r2SCAN+U predicts that Ca2MnAsO6 (space group P21/m) has a T_N of 56 K, a mean-field estimate of the ordering temperature of 99 K, a paramagnetic Curie–Weiss temperature of -80 K, a magnon bandwidth W of 14 meV, a maximum spin wave speed c_max of 6.9 km/s and a min. magnon speed of 2.3 km/s.
HSE06 predicts that WMoS4 (space group P-6m2) has a theoretical minimum direct band gap of 1.91 eV, a theoretical band gap including spin-orbit coupling of 1.34 eV and a theoretical minimum direct band gap with spin-orbit coupling of 1.65 eV. As measured, Mo0.5W0.5S2 (alloy, 2H, P63/mmc) has a smallest direct gap of 1.94 eV (80 K, reflectance spectroscopy). As measured, WMoS4 (alloy, P63/mmc) has a band gap of 1.4 eV (photoluminescence at ambient conditions).
HSE06 predicts that BaCa₂Ti₂H₁₄ (space group #139) has a theoretical minimum direct band gap of 3.30 eV and a theoretical band gap including spin-orbit coupling of 2.30 eV.
r²SCAN gives NbV₅Cr₆ (space group #71) a free-carrier plasma frequency of 5.17 eV, a √⟨v_F²⟩ of 3.74 ×10⁵ m/s, an interconnect figure of merit ρλ of 7.71 ×10⁻¹⁶ Ω m², a plasma frequency along the direction where it is lowest of 4.62 eV, an ω_p,max of 5.76 eV and a ρ_0λ along the best axis of 6.11 ×10⁻¹⁶ Ω m².
r²SCAN predicts that Sc₆CSb₂ (space group #225) has a N_3d(E_F) of Sc in states/(eV·Sc atom) of 0.68, a N_2p(E_F) of C in states/(eV·C atom) of 0.049, a N_5s(E_F) of Sb in states/(eV·Sb atom) of 0.009 and a N_5p(E_F) of Sb in states/(eV·Sb atom) of 0.047.
r2SCAN+D3(BJ) gives boron monoselenide (space group #166) (P = 1 GPa) (remark: without LO-TO splitting) a top zone-centre optical mode of 1050 1/cm.
r²SCAN predicts that a random alloy of Ba0.9Ca0.1WO4 (space group I41/a) has a volume per atom of 16.4 Å³/atom.
HSE06 with spin–orbit coupling gives electrons in BaB2O4 (space group R-3c) a largest ratio of power factor to scattering time at 300 K of 3.3 ×10¹⁰ W/(m K² s) and a largest ratio of power factor to scattering time at 900 K of 15 ×10¹⁰ W/(m K² s).
r²SCAN gives HfZrCS (space group #186) a width of the hyperbolic frequency range of 0.00 eV and an avg. Im ε_inter for λ from 800 to 2500 nm of 34.
r²SCAN predicts that Rb₄KPd₃F₁₂ (space group #229) has an average Bader charge of Rb of 0.92 e, an average Bader charge of K of 0.88 e, an average Bader charge of Pd of 1.35 e and an average Bader charge of F of -0.72 e.
r²SCAN gives ZnSeF (space group #5) (absolute temperature 300 K) a phonon frequency at 50% of cumulative κ_lat (grain size 100 nm) of 37 1/cm and a phonon frequency at 90% of cumulative κ_lat (grain size 100 nm) of 87 1/cm.
r²SCAN predicts that Cu₂ScGaO₄ (space group #164) has an E_hull of 38 meV/atom, an atomisation energy per atom of 5.27 eV per atom and a ρ of 5.37 g/cc.
r2SCAN+rVV10 gives the cubic Cu (111)/rhombohedral Te₄O₉ (0001) interface (remark: this method failed a lab check: work of separation) a work of separation (WoS) of 0.899 J/m^2.
r2SCAN+U gives SrCaCrF₇ (space group #62) (absolute temperature 300 K) a phonon thermal conductivity along the a axis of 1.2 W m-1 K-1, a b-direction phonon thermal conductivity k_ph of 1.3 W m-1 K-1 and a κ_L along c of 1.6 W m-1 K-1.
r²SCAN predicts that VPd₄Pt₄ (space group #139) has a reflectance (λ = 450 nm) of 71 %, a reflectance (λ = 550 nm) of 75 %, a reflectance (λ = 633 nm) of 76 % and a reflectance (λ = 650 nm) of 77 %.
r²SCAN gives CsTlTeF₆ (space group #143) an E_hull of 45 meV/atom, an atomisation energy per atom of 3.53 eV per atom, a ρ of 5.67 g/cc and a formation energy per atom including spin-orbit coupling of -2.355 eV per atom.
r2SCAN+U predicts that Cr₆O₁₁ (space group #2) has a N_3d(E_F) of Cr in states/(eV·Cr atom) of 0.37 and a N_2p(E_F) of O in states/(eV·O atom) of 0.21.
r²SCAN gives Li2Ca2US6 (space group C2/m) an electron occupation of the 6d subshell per uranium atom of 3.0, an electron occupation of the 5f subshell per uranium atom of 2.8, a uranium 5f band centre (filled states only, valence band top at zero) of -0.99 eV, an electron occupation of the 3p subshell per sulfur atom of 4.8 and a sulfur 3p band centre (filled states only, valence band top at zero) of -1.49 eV.
r²SCAN predicts that TiRu4Al3 (space group Im-3m) has a volume per atom of 13.5 Å³/atom.
r²SCAN gives HfTiAl₂ (space group #123) a real part of the dielectric function at 633 nm of -0.36 and an Im(ε) at 633 nm of 17.
r²SCAN gives the Ag₈BiCd₁₆Ga₇S₃₂(110) surface (space group #8) a surface energy γ of 0.35 J/m^2.
r²SCAN predicts that ScRhPtIn (space group I-4m2) has a Rh–In nearest-neighbor distance of 2.82 angstrom, a Sc–Pt nearest-neighbor distance of 2.82 angstrom and a Sc–Rh nearest-neighbor distance of 2.82 angstrom.
r²SCAN gives CaGa₂Al₆ (space group #123) a reflectance (λ = 450 nm) of 76 %, a reflectance (λ = 550 nm) of 73 %, a reflectance (λ = 633 nm) of 72 % and a reflectance (λ = 650 nm) of 71 %.
r²SCAN gives the LiNbO3-type zinc metatitanate(112̄0) surface (outermost layer 2 O, subsurface O, from the bulk band edges) a conduction band minimum below the vacuum level of 4.07 eV.
r2SCAN+rVV10 gives C₁₀H₁₄Cl₆Ga₂S₂ (space group #15) a C–H nearest-neighbor distance of 1.08 angstrom, a first-neighbor distance r(C–C) of 1.39 angstrom, a C–S nearest-neighbor distance of 1.80 angstrom and a Ga–Cl nearest-neighbor distance of 2.16 angstrom.
LDA gives Ge2As2O (space group Cmc21) (remark: without LO-TO splitting) a top zone-centre optical mode of 626 1/cm.
r²SCAN predicts that LuYO₂(O₂) (space group #8) has a maximum longitudinal piezoelectric stress coefficient of 0.23 C/m2, a highest longitudinal piezoelectric charge constant d of 3.1 pC/N, a largest shear piezoelectric strain coefficient of 4.3 pC/N, a hydrostatic piezoelectric strain coefficient (magnitude) of 0.3 pC/N, an effective g_33 along the optimum direction of 30.9 mV m/N and a maximum thickness-mode electromechanical coupling coefficient k_t² of 0.3 %.
r²SCAN predicts that Ag₃InSnBi (space group #146) ([0001], [11̄00] shear strain component = +1.5%) has a theoretical VBM–CBM gap of 0.00 eV.
r2SCAN with spin–orbit coupling gives C3H7NO2S (space group P212121) a SOC-induced valence-band spin splitting of 5 meV and an energy separation of the spin-split conduction bands of 0.00 meV.
r2SCAN+rVV10 gives Ca₂ScHfSb₄ (space group #10) a volume-specific absorption cross-section σ_abs/V of a small sphere in H₂O (400–700 nm) of 17 μm²/μm³ and a volume-specific absorption cross-section σ_abs/V of a small sphere in H₂O (700–1350 nm) of 7.0 μm²/μm³.
PET-MAD-S 1.6 (machine-learned potential) gives Al₅P₂As₃ (space group #119) (remark: without LO-TO splitting) a top zone-centre optical mode of 454 1/cm.
AM05 gives Ba₂SnOS₃ (space group #71) a θ_D from elastic constants of 258.4 K.